First-principles data

With r2SCAN+rVV10, we obtain for ordered La3BiTe1.5Se0.5 [C2/m, #12] an energy of formation of -1.7 eV per atom.
With r2SCAN+rVV10, we obtain for AsMg6N2P [Pmn21, #31] an energy of formation of -0.9 eV per atom.
Calculations on Au4Pd4Ta [I4/mmm, #139] with r2SCAN yield an energy of formation of -0.3 eV per atom.
With r2SCAN, we obtain for Ge2HfTaV2 [P4mm, #99] an energy of formation of -0.6 eV per atom.
Calculations on Zn4Se3Te [P3m1] with PET-MAD-S 1.6 (machine-learned potential) yield an energy of formation of -0.8 eV per atom.
Calculations on SrCoGa6 [P4/mmm] with r2SCAN yield an energy of formation of -0.3 eV per atom.
With r2SCAN, we obtain for ordered In0.25Ga0.75Te [R3m, #160] (remark: doubtful: it includes the strain energy of another functional's geometry) an energy of formation of -0.4 eV per atom.
Calculations on Ba2O6Rb3Ru [C2/m, #12] with r2SCAN yield an energy of formation of -1.9 eV per atom.
Calculations on CaF6Mn [P312, #149] with OFR2 yield an energy of formation of -3.0 eV per atom.
Calculations on C14H20N2O3 [C2, #5] with r2SCAN+rVV10 yield an energy of formation of -0.2 eV per atom.
With r2SCAN+U, we obtain for CoCu5O13Sc6 [Amm2, #38] an energy of formation of -2.6 eV per atom.
With PET-MAD-S 1.6 (machine-learned potential), we obtain for AsAuCsRb [Ama2, #40] an energy of formation of -0.6 eV per atom.
Calculations on In2GaSnSe6 [C2/c] with r2SCAN+rVV10 yield an energy of formation of -0.5 eV per atom.
Experiment gives IrLu (Pm-3m) a formation enthalpy of -0.886 eV/atom (298 K, high temperature calorimetry). With PET-MAD (a learned potential that was trained on r2SCAN), at its own relaxed structure and not DFT's, we obtain for B2 IrLu [Pm-3m, #221] an energy of formation of -1.0 eV per atom.
Calculations on Mg4Pd2Pt [R-3m, #166] with r2SCAN yield an energy of formation of -0.6 eV per atom.
With r2SCAN+U, we obtain for AlCa6Cr3O24Si6 [C2/c, #15] an energy of formation of -3.2 eV per atom.
Experiment gives Pt3V (I4/mmm) a formation enthalpy of -110 kJ/mol (direct synthesis calorimetry at 1473 K). Calculations on Cu3Au-type Pt3V with r2SCAN yield an energy of formation of -0.5 eV per atom.
With r2SCAN+rVV10, we obtain for AtPSr2 [R-3m, #166] an energy of formation of -1.6 eV per atom.
With r2SCAN+rVV10, we obtain for ordered Hg0.5Zn0.5Se [Pna21, #33] an energy of formation of -0.5 eV per atom.
Calculations on Cr3Os [Pm-3n, #223] with r2SCAN yield an energy of formation of 0.2 eV per atom.
With PBEsol, we obtain for B4MoV [P6/mmm, #191] an energy of formation of -0.6 eV per atom.
As measured, SZn (β, F-43m) has a formation enthalpy of -203 kJ/mol. Calculations on wurtzite SZn with PBEsol yield an energy of formation of -0.8 eV per atom.
With PBEsol, we obtain for Ni8PdPt2 [C2/m, #12] an energy of formation of 0.0 eV per atom.
With r2SCAN, we obtain for Ba3Ir2Ga3 [Cmcm] an energy of formation of -0.5 eV per atom.